crystal & space group & system & method & remark & result & expt. \\
\hline
Ga₂Zn₂Ag₂Mg & C2/m & - & r²SCAN & - & enthalpy of formation -0.02 eV per atom & - \\
Ti₂K₃Br₉ & P2₁ & - & r²SCAN+U+rVV10 & - & energy above hull (E_hull) 0.0 meV atom⁻¹; density 3.59 g/cc & - \\
VMgGe & P4/nmm & - & r²SCAN & - & density of states N(E) averaged over approximately E_F ± 0.2 eV 0.497 states/eV per atom; intraband plasma frequency ω_p (isotropic average) 3.165 eV; unscreened plasma energy in the basal plane 3.785 eV; c-axis Drude plasma frequency 1.184 eV; ⟨ρλ⟩ (orientational average) 18.54 10⁻¹⁶ Ω m²; basal-plane resistivity scaling figure of merit (ρ_0λ) 13.33 10⁻¹⁶ Ω m² & - \\
amorphous Hf40La36Zr24 oxynitride with 25% N & - & - & r²SCAN+rVV10 & a learned potential made the glass & density 7.29 g/cc & - \\
half-Heusler PdScSb & - & Te_Sb center, growth conditions giving the lowest defect formation energy & r²SCAN with HSE06 band edges & further charges may be stable & defect formation energy at mid-gap 0.61 eV & - \\
AlInP₂(100) (P4̄m2) [zincblende (110)]/InGaAs₂(100) (P4̄m2) [zincblende (110)], fit 2 & - & - & r²SCAN+rVV10 with HSE06 band edges & not checked against measurements & valence-band offset (AlInP₂ minus InGaAs₂) -0.89 eV; conduction-band offset (AlInP₂ minus InGaAs₂) 0.73 eV & - \\
Co₂CdMgTe₄ & I4̄m2 & - & r²SCAN & - & total magnetic moment per atom 0.26 Bohr magnetons per atom & - \\
Al₄CuNi₃Y₂ & P4̄m2 & - & r²SCAN & - & electric field gradient V_zz at Y 3.56 ×10²¹ V/m²; EFG asymmetry parameter η at the Y site 0.18; electric field gradient V_zz at Cu 1.61 ×10²¹ V/m²; EFG asymmetry parameter η at the Cu site 0.00; absolute value of the nuclear quadrupole coupling constant of copper 8.58 MHz; highest NQR transition frequency for Cu 4.29 MHz & - \\
Zr₄YN₄ & I4/m & - & r²SCAN & - & CIELAB lightness L* 83; a* -5; colour coordinate b* 10; C* 11 & - \\
ThBaK₂S₄ & P2/m & Sb_S center (next to 2 Ba, 3 K and 1 Th), 1-in-16 replacement & r²SCAN & - & cell spin magnetic moment 1 μB & - \\
Mg2Cd2TeSe3 & C2 & - & r²SCAN+rVV10 and r²SCAN & signs depend on the cell's orientation & piezoelectric stress coefficient e14 -0.10 C m⁻²; piezoelectric stress coefficient e16 0.15 C m⁻²; piezoelectric stress coefficient e21 0.18 C m⁻²; piezoelectric stress coefficient e22 -0.01 C m⁻²; piezoelectric stress coefficient e23 -0.15 C m⁻²; piezoelectric stress coefficient e25 -0.13 C m⁻² & - \\
Al₄NiY₂Ge₂ & I4/mmm & -1.2% equibiaxial strain in (110) & GGA-PBEsol & - & average volume per atom 17.7 Å³ per atom & - \\
Y8Ge3PSe4 & R-3m & - & r²SCAN & - & avg. Im ε_inter for λ from 800 to 2500 nm 5.4 & - \\
AgMn₅Ge₄ & P3̄ & - & r²SCAN & - & density 7.37 g/cc; formation energy ΔE_cp relative to the most competing phases 59 meV atom⁻¹; cohesive energy (E_coh) 3.55 eV per atom; density of states at the Fermi energy 0.39 per eV per atom & - \\
delafossite AlCuO₂ & R3̄m & - & HSE06 & - & ε_s 8.4 & static permittivity 5.5 (single crystal, along c, polarized infrared reflectance) \\
rucklidgeite (Bi₂PbTe₄) & R3̄m & electrons in the conduction band & r²SCAN + spin-orbit coupling & The undoped crystal's own electrons and holes change the coefficient by 10 μV/K or more up to 10¹⁸ per cm³ at 300 K, up to 10¹⁹ at 600 K and up to 10²⁰ at 900 K, and the second set's often at heavier doping and lower temperature too. Those values, of which some even have their sign reversed, hang on the gap, and on giving electrons and holes the same relaxation time. r2SCAN usually makes a gap too narrow. HSE06 gives these bands a gap of 0.11 eV & (S²σ/τ)_max at T = 300 K 11 ×10¹⁰ W/(m K² s) & - \\